SnIn2Mg in #123; DFT-r2SCAN; states at the Fermi level per eV per atom of its element (In 5s): 0.17; states at the Fermi level per eV per atom of its element (In 5p): 0.29; states at the Fermi level per eV per atom of its element (Sn 5s): 0.090; states at the Fermi level per eV per atom of its element (Sn 5p): 0.54
Au2CaSrGe2 in #164; DFT-r2SCAN; field gradient's asymmetry (Ge): 0.00
Ni2PrSb2 in #139; DFT-r2SCAN; interband ε2 (0.5 eV): 27; interband ε2 (0.75 eV): 32; interband ε2 (1 eV): 27; interband ε2 (1.25 eV): 23; interband ε2 (1.5 eV): 19; interband ε2 (2 eV): 16
W–Ta–B glass (58 at.% W, 5 at.% Ta and 37 at.% B); DFT-r2SCAN (remark: a learned potential made the glass); harmonic heat capacity (500 K): 0.191 J/(g K); harmonic heat capacity (600 K): 0.196 J/(g K)
MnNaB4 in #55; DFT-r2SCAN; energy of formation: -0.1 eV/atom
cubic AlKO2; r2SCAN+rVV10; density: 2.58 g/cm³; energy above competing phases: 90 meV/atom; cohesive energy: 5.35 eV/atom
ZnO in #186; DFT-r2SCAN; nearest neighbours (Zn–O): 1.97 Å
BiIn4 in #164; DFT-HSE06; lowest optical phonon at the zone centre (negative if imaginary): 16.73 cm⁻¹
TiSi2(001) [Fddd] on top of rhombohedral KDyS2(0001); r2SCAN+rVV10; shortest distance across: 3.55 Å; interface dipole: 1.73 eV
LaGeSi in #74; DFT-r2SCAN; field gradient Vzz (La): 1.10 ×10²¹ V/m²; field gradient's asymmetry (La): 0.83; quadrupole coupling size (La): 5.49 MHz; highest NQR line (La): 1.09 MHz; field gradient Vzz (Ge): -10.7 ×10²¹ V/m²; field gradient's asymmetry (Ge): 0.67
MnScO3 in P63cm; DFT-HSE06; calculated band gap: 2.7 eV
Cr3C2 in Cmcm; DFT-r2SCAN; mean Bader basin volume (Cr): 8.8 Å³; mean Bader basin volume (C): 9.7 Å³
AuAsTeO6 in #163, conduction-band electrons; r2SCAN with spin–orbit coupling (remark: The undoped crystal's own electrons and holes change the coefficient by 10 μV/K or more up to 10²⁰ per cm³ at 300 K, up to 10²⁰ at 600 K and up to 10²⁰ at 900 K, and the second set's often at heavier doping and lower temperature too. Those values, of which some even have their sign reversed, hang on the overlap, and on giving electrons and holes the same relaxation time. r2SCAN can close a real gap); highest power factor over relaxation time (300 K): 0.83 ×10¹⁰ W/(m K² s); highest power factor over relaxation time (600 K): 2.7 ×10¹⁰ W/(m K² s); highest power factor over relaxation time (900 K): 5.3 ×10¹⁰ W/(m K² s)
Te2SO7(010) in #31, top layer O, then S (out of SO2), 2 O (out of SO2), O and 2 Te, from the bulk band edges; DFT-HSE06; surface ionization energy: 9.4 eV
marcasite FeS2 in #58, point defect V_Fe; r2SCAN with HSE06 band edges (remark: further charges may be stable); transition level above valence band (+2/+1): 0.41 eV; transition level below conduction band (+2/+1): 1.82 eV; transition level above valence band (+1/0): 0.61 eV; transition level below conduction band (+1/0): 1.63 eV; transition level above valence band (0/-1): 1.00 eV; transition level below conduction band (0/-1): 1.23 eV
wolframite-type MoNiO4 in #13, point defect Se_Mo, on 1 of 4 sublattice sites; DFT-HSE06 (remark: not the ground state); calculated widest gap near the Fermi level: 2.892 eV; calculated gap between filled and empty levels: 2.892 eV; net spin moment of the cell: 8 μB; largest spin moment on one atom: 1.748 μB; vs measured: undoped MoNiO4 (P2/c): band gap = 1.7 eV (polycrystal, 295 K, optical reflectance edge)
Ga2Ir2TaTiLi2 in #115; DFT-r2SCAN; mean Bader basin volume (Li): 3.0 Å³; mean Bader basin volume (Ti): 10.8 Å³; mean Bader basin volume (Ta): 15.0 Å³; mean Bader basin volume (Ir): 25.6 Å³; mean Bader basin volume (Ga): 15.1 Å³
BaSrPdGa in R3m; DFT-HSE06; calculated band gap: 0.0 eV
Cu9Mn3Sc2As7 in #174; DFT-r2SCAN; volume: 15 Å³/atom
MoF3(0001) in #167, top layer half a plane of F, then Mo, from the bulk band edges; r2SCAN+U; surface ionization energy: 7.9 eV
SbPO2F6 in #2; r2SCAN+rVV10; hole mass (at 13° from [10−1]): 18 m_e; hole mass (at 6° from [1−11]): 47 m_e
gamma0-MgLi2SiO4, evaluated at temperature T = 300 K; DFT-r2SCAN; lattice thermal conductivity within one 100 nm grain (a): 7.2 W/(m K); lattice thermal conductivity within one 100 nm grain (b): 6.0 W/(m K); lattice thermal conductivity within one 100 nm grain (c): 7.0 W/(m K)
Rb2Pd2NpSe4 in C2/m; r2SCAN+rVV10; band centre from the Fermi level (filled shells, Np 5f): -0.99 eV; electrons per atom (filled shells, Se 4p): 4.6; band centre from the Fermi level (filled shells, Se 4p): -2.97 eV
CdTbCsSe3 in #63; optB86b-vdW; lattice constant a: 4.254 Å; lattice constant b: 15.815 Å; lattice constant c: 11.072 Å; vs measured: a = 4.261, b = 15.832, c = 11.11 Å (153 K, diffraction, on the paper's own axes)
Pd2In3Pb in Fmm2; DFT-r2SCAN; calculated band gap: 0.0 eV
Sc2La2O in #123; DFT-r2SCAN; elastic constant (C11): 108 GPa; elastic constant (C12): 9.0 GPa; elastic constant (C13): 47.9 GPa; elastic constant (C33): 155 GPa; elastic constant (C44): 52.4 GPa; elastic constant (C66): 40.1 GPa
Al2CuCoRu2 in #123; vdW-DF2; density of states within about 0.2 eV of the Fermi level: 1.063 states/eV per atom
Al2MgGeN4 in #121; G0W0 from r2SCAN, before the exciton; calculated band gap by G0W0, before the exciton: 5.37 eV
BeCs2Te2 in #72; r2SCAN+rVV10; quadrupole coupling size (Be): 0.063 MHz; highest NQR line (Be): 0.036 MHz; field gradient Vzz (Te): -16.2 ×10²¹ V/m²; field gradient's asymmetry (Te): 0.39
orthorhombic SrSn(001) on top of cubic La2O3(110); r2SCAN+rVV10 (remark: this method failed a lab check: work of separation); work of separation: 0.79 J/m²
Na3BiMg2O6 in C2/m; DFT-r2SCAN; highest phonon frequency: 617 cm-1; highest longitudinal phonon frequency at gamma: 617 cm-1; mean phonon frequency: 324 cm-1; Debye temperature of the mean phonon frequency: 622 K; widest phonon gap: 8 cm-1; zero point energy: 60.3 meV/atom
Ba2TeSe in #160; r2SCAN with spin–orbit coupling; valence spin splitting: 12 meV; valence spin splitting coefficient α: 0.23 eV Å; conduction spin splitting: 0.00 meV